Calculated properties

Q: What does r²SCAN give for tetragonal Ag4Au5Cu (P4/mmm, tetragonal)?
A: The volume per atom is 16.8 Å³ per atom.

Q: What does r²SCAN give for rhombohedral Be3Hg2S4Se (R3m, rhombohedral)?
A: The D_calc is 5.535 g/cm3, the mean nearest-neighbour (NN) spacing is 2.228 angstrom, the cell length a is 3.695 angstrom, the lattice constant c is 48.36 angstrom and the ⟨dNN⟩ (Be site, 4-fold coordination) is 2.205 angstrom.

Q: What does r2SCANh give for La14Ti12O45 (P1)?
A: The volume per atom is 12.3 Å³ per atom.

Task: estimate the r2SCAN+rVV10 result for NaAg3VSe4 (P-43m).
Answer: μ0M 0.049 T and spin polarization P at the Fermi energy 100 %

Q: What does GGA-PBEsol give for Sr3Fe2O4I2 (I4/mmm)?
A: The average DOS within approximately ±0.4 eV of the Fermi level is 0.385 states/eV per atom, the spin polarization ratio near the Fermi energy is -70.82 %, the isotropic shear modulus μ (Hill approximation) is 22.79 GPa, the Young's modulus E in the Hill approximation is 54.73 GPa, the c11 is 121.3 GPa and the c12 is 32.25 GPa.

Task: estimate the r2SCAN + spin-orbit coupling result for electrons in K4Be3O5 (C2/c).
Answer: thermoelectric power at 600 K and a carrier density of 1e+18 cm⁻³ -497 uV/K, thermoelectric power at 600 K and a carrier density of 1e+19 cm⁻³ -301 uV/K and thermoelectric power at 600 K and a carrier density of 1e+20 cm⁻³ -126 uV/K

Q: What does r²SCAN give for cubic dibarium silicide (Fm-3m, cubic)?
A: The ΔEf is -0.42 eV per atom.
In experiments on Ba2Si (Pnma), the formation enthalpy is -107 kJ/mol (powder, Knudsen effusion vapour pressures).

Q: What does r²SCAN give for YPd2Au4 (I4/mmm)?
A: The Bader volume averaged over Y sites is 15.0 Å3, the Bader volume averaged over Pd sites is 16.0 Å3 and the Bader volume averaged over Au sites is 20.5 Å3.

Task: estimate the r²SCAN result for V2CSb (P63/mmc).
Answer: cell length a 3.177 angstrom, lattice constant c 12.40 angstrom, D_calc 7.220 g/cm3, mean nearest-neighbour (NN) spacing 2.255 angstrom, distance from vanadium to the closest atom in its first coordination shell 2.065 angstrom and longest V bond length in the first coordination shell 2.065 angstrom

Q: What does r²SCAN give for Ta6WMo (I4/mmm)?
A: The Ta–Mo nearest-neighbor distance is 2.79 angstrom, the Ta–W nearest-neighbor distance is 2.79 angstrom and the nearest-neighbour Ta–Ta distance is 2.86 angstrom.

Task: estimate the r2SCAN+rVV10 result for Te0.42Ge0.34Se0.24 glass (remark: a learned potential made the glass).
Answer: ε∞ 11.9 and total static dielectric constant 20.1

Task: estimate the r²SCAN result for Ba3Bi4O12 (Im-3m).
Answer: abs. cross section per particle volume (small sphere in water, 400–700 nm) 9.9 μm²/μm³ and abs. cross section per particle volume (small sphere in water, 700–1350 nm) 32 μm²/μm³

Q: What does r2SCAN+rVV10 give for cubic CaO (100) with a tetragonal NbP (001) overlayer?
A: The shortest interatomic distance across the interface is 2.20 angstrom.

Q: What does r2SCAN+rVV10 give for tetragonal ClI4In5 (I4, tetragonal)?
A: The iodine electric field gradient (Vzz) is 5.77 ×10²¹ V/m², the ηQ(I) is 0.70, the magnitude of the I quadrupole coupling constant is 95.9 MHz, the maximum iodine nuclear quadrupole resonance (NQR) frequency is 26.7 MHz, the chlorine electric field gradient (Vzz) is 4.42 ×10²¹ V/m² and the ηQ(Cl) is 0.00.

Q: What does HSE give for AgAu3S2 (R-3m)?
A: The computed smallest direct band-gap energy Eg,dir is 2.37 eV, the computed Eg^SOC is 1.98 eV and the computed spin-orbit-corrected direct band-gap energy is 1.98 eV.

Q: What does HSE give for K3Mo2Br9 (P63/m)?
A: The high-frequency relative permittivity is 3.37, the index of refraction (n) is 1.83, the Δn is 0.088, the below-gap reflectance is 0.087 and the αe is 46.1 Å³ per formula unit.